We ran vdW-DF2 on a neutral vacancy on the Co sublattice in cubic Co₄ZrMg (space group F-43m) (supercell of 24 atoms) (remark: doubtful) and found that its net spin moment of the cell is 12.05 μB.

When CdI2-type GeI₂ is calculated with B3LYP (remark: it relaxed far from the starting structure), the computed least direct gap is 3.66 eV. Measurements on it find a band gap of 2.59 eV (optical measurement).

When the (10-11) face of hexagonal Ni₆MgSi₆ (space group P6/mmm) (outermost layer Mg, subsurface Si and, on the other side, outermost layer Si, subsurface 3 Ni) is calculated with DFT (r2SCAN), the mean surface energy is 1.44 J/m² and the mean tensile surface stress averaged over directions is 2.8 N/m.

We ran AM05 on trigonal PbCoIrO₆ (space group P-31m) (remark: doubtful: it includes the strain energy of another functional's geometry) and found that its energy relative to the P312 order is 56.50 meV/atom.

We ran DFT (r2SCAN) on orthorhombic GaCuRhCa₂ (space group Imm2) and found that its field gradient Vzz (Ca) is -2.92 ×10²¹ V/m², its field gradient's asymmetry (Ca) is 0.72, its quadrupole coupling size (Ca) is 2.88 MHz, its highest NQR line (Ca) is 0.584 MHz, its field gradient Vzz (Rh) is -8.05 ×10²¹ V/m² and its field gradient's asymmetry (Rh) is 0.47.

We ran r²SCAN+rVV10 on C17H10Br2F2N6 (space group P21/m) and found that its energy above hull is 369 meV/atom, its cohesive energy is 5.10 eV/atom and its density is 1.99 g/cm³.

We ran DFT (r2SCAN) on SrMgCu2Si2 (space group P-3m1) and found that its nearest neighbours (Cu–Si) is 2.42 Å, its nearest neighbours (Mg–Cu) is 2.69 Å and its nearest neighbours (Sr–Si) is 3.24 Å.

We ran DFT (r2SCAN) on monoclinic MoCa₃O₆ (space group P2₁/c) and found that its density is 4.06 g/cm³, its energy above competing phases is 8 meV/atom and its cohesive energy is 5.83 eV/atom.

We ran HSE06 + spin-orbit coupling on conduction electrons in orthorhombic PbS (space group Pnma) and found that its highest power factor over relaxation time (with a coefficient of at least 100 microvolt per K, 300 K) is 8.8 ×10¹⁰ W/(m K² s) and its highest power factor over relaxation time (with a coefficient of at least 100 microvolt per K, 600 K) is 50 ×10¹⁰ W/(m K² s).

We ran r²SCAN+rVV10 on hexagonal OsMn₃Nb₂ (space group P6₃/mmc) and found that its net magnetic moment is 0.00 μB/atom.

When orthorhombic Al₂InAs₃ (space group Imm2) (+2% [001] uniaxial strain) is calculated with DFT (PBEsol), the mean electron effective mass is 0.07 m_e.

When valence-band holes in monoclinic Sn₂InBi₃Se₈ (space group C2/m) is calculated with HSE06 + spin-orbit coupling, the Seebeck coefficient at 300 K (doping 1e+18 per cm³) is -68 μV/K, the Seebeck coefficient at 300 K (doping 1e+19 per cm³) is 229 μV/K, the Seebeck coefficient at 300 K (doping 1e+20 per cm³) is 139 μV/K and the Seebeck coefficient at 300 K (doping 1e+21 per cm³) is 29 μV/K.

We ran hybrid DFT (HSE06) on Cu2CdGeTeS3 (space group Cm) and found that its electronic permittivity is 7.66, its refractive index is 2.77, its birefringence is 0.125, its reflectance below the gap is 0.220 and its electronic polarisability is 28.7 Å³ per formula unit.

We ran DFT (r2SCAN) on hexagonal BaAlBO₃F₂ (space group P-62c) and found that its rms displacement along one axis at 0 K (Ba) is 0.038 Å, its rms displacement along one axis at 0 K (Al) is 0.045 Å, its rms displacement along one axis at 0 K (B) is 0.052 Å, its rms displacement along one axis at 0 K (O) is 0.057 Å and its rms displacement along one axis at 0 K (F) is 0.065 Å.

When tetragonal AlFeGe (space group I4mm) is calculated with DFT (LDA), the density of states within about 0.2 eV of the Fermi level is 0.276 states/eV per atom, the mean Fermi velocity is 4.201 10⁵ m/s, the spin polarisation near the Fermi level is 51.53 %, the largest spin moment on one atom is 1.138 μB and the energy relative to the P4/nmm structure is 78.22 meV/atom.

When monoclinic Pt₈PTe₇ (space group Cm) is calculated with DFT (r2SCAN), the volume is 23.4 Å³/atom.

We ran rigid-ion Morse (force field) on rhombohedral ZrNiO₃ (space group R-3) (remark: without LO-TO splitting) and found that its highest zone-center phonon frequency is 789 cm-1.

When BeO (space group P42/mnm) (-1% uniaxial strain along [001]) is calculated with r²SCAN-L, the computed band gap is 7.69 eV. In the lab, unstrained BeO (wurtzite, P63mc) shows a band gap of 10.6 eV.

We ran r²SCAN + spin-orbit coupling on valence-band holes in half-Heusler SnCoNb (remark: The undoped crystal's own electrons and holes change the coefficient by 10 μV/K or more up to 10¹⁹ per cm³ at 900 K, and the second set's often at heavier doping and lower temperature too. Those values hang on the gap, and on giving electrons and holes the same relaxation time. HSE06 gives these bands a gap of 1.41 eV) and found that its Seebeck coefficient at 600 K (doping 1e+18 per cm³) is 825 μV/K, its Seebeck coefficient at 600 K (doping 1e+19 per cm³) is 627 μV/K, its Seebeck coefficient at 600 K (doping 1e+20 per cm³) is 429 μV/K and its Seebeck coefficient at 600 K (doping 1e+21 per cm³) is 238 μV/K.

When Si on S's site in La3AgSiS7 (space group P63) (site 6c at 0.09 0.26 0.52) is calculated with r²SCAN with HSE06 band edges (remark: further charges may be stable), the zero phonon line (hole capture at charge 0) is 1.48 eV, the relaxation energy (hole capture at charge 0) is 0.43 eV, the mean phonon energy (hole capture at charge 0) is 25 meV, the lower bound on the Huang Rhys factor (hole capture at charge 0) is 17.3, the classical barrier to nonradiative capture (hole capture at charge 0) is 0.64 eV and the emission peak if radiative (hole capture at charge 0) is 1.05 eV.

We ran r²SCAN + spin-orbit coupling on rhombohedral Ba₆SrZrB₆O₁₈ (space group R-3) and found that its valence spin splitting is 0.00 meV, its valence spin splitting coefficient α is 0.00 eV Å, its conduction split off energy is 0.072 eV, its conduction spin splitting is 0.00 meV and its conduction spin splitting coefficient α is 0.00 eV Å.

When the Sr–Sr complex (Sr_Hf–Sr_Hf) in baddeleyite-type HfO₂ is calculated with hybrid DFT (HSE06) (remark: the host may rearrange around Sr_Hf–Sr_Hf(+1); a lower state of Sr_Hf–Sr_Hf(+1) may be missing; the host may rearrange around Sr_Hf–Sr_Hf(0)), the transition level above valence band (+1/0) is 0.69 eV and the transition level below conduction band (+1/0) is 4.99 eV.

When orthorhombic ScCuSrTeSe₂ (space group Cmcm) is calculated with r²SCAN+rVV10, the mean Bader basin volume (Sr) is 19.5 Å³, the mean Bader basin volume (Cu) is 14.3 Å³, the mean Bader basin volume (Sc) is 11.2 Å³, the mean Bader basin volume (Te) is 36.5 Å³ and the mean Bader basin volume (Se) is 33.2 Å³.

We ran DFT (r2SCAN) on monoclinic CePSe (space group C2/m) and found that its volume is 24.1 Å³/atom.

We ran mBEEF on Pt substituting for Zn in hexagonal ZnTe (space group P6₄22) (1-in-12 replacement) (remark: doubtful: it includes the strain energy of another functional's geometry) and found that its substitution energy is 1.00 eV.

We ran DFT (r2SCAN) on KBa3RhO6 (space group R-3c) and found that its net magnetic moment is 0.18 μB/atom.

We ran DFT (r2SCAN) on LaPd3P2 (space group C2/m) and found that its volume is 17.3 Å³/atom.

When monoclinic GaBiSr₃O₆ (space group P2₁/c) is calculated with DFT (r2SCAN), the field gradient Vzz (Bi) is -52.1 ×10²¹ V/m², the field gradient's asymmetry (Bi) is 0.24, the quadrupole coupling size (Bi) is 532 MHz, the highest NQR line (Bi) is 88.2 MHz, the field gradient Vzz (Ga) is 8.54 ×10²¹ V/m² and the field gradient's asymmetry (Ga) is 0.08.

We ran HSE06+D3 on rhombohedral CB₄Cl₆O (space group R3m) (shear strain of +3% between the [11-20] and [0001] directions) and found that its computed band gap is 5.39 eV.

We ran r²SCAN + spin-orbit coupling on electrons in Cs2Al2O(PO4)2 (space group P-1) and found that its Seebeck coefficient at 300 K (doping 1e+18 per cm³) is -394 μV/K, its Seebeck coefficient at 300 K (doping 1e+19 per cm³) is -204 μV/K and its Seebeck coefficient at 300 K (doping 1e+20 per cm³) is -64 μV/K.

We ran DFT (r2SCAN) on monoclinic SrFrAsO₄ (space group P2₁/m) and found that its nearest neighbours (As–O) is 1.69 Å, its nearest neighbours (Sr–O) is 2.51 Å and its nearest neighbours (Fr–O) is 3.12 Å.

When tetragonal Al₄Fe₂Sc (space group I4/mmm) is calculated with DFT (r2SCAN), the log moment slope with log volume is 1.36 and the hydrostatic bulk modulus is 103 GPa.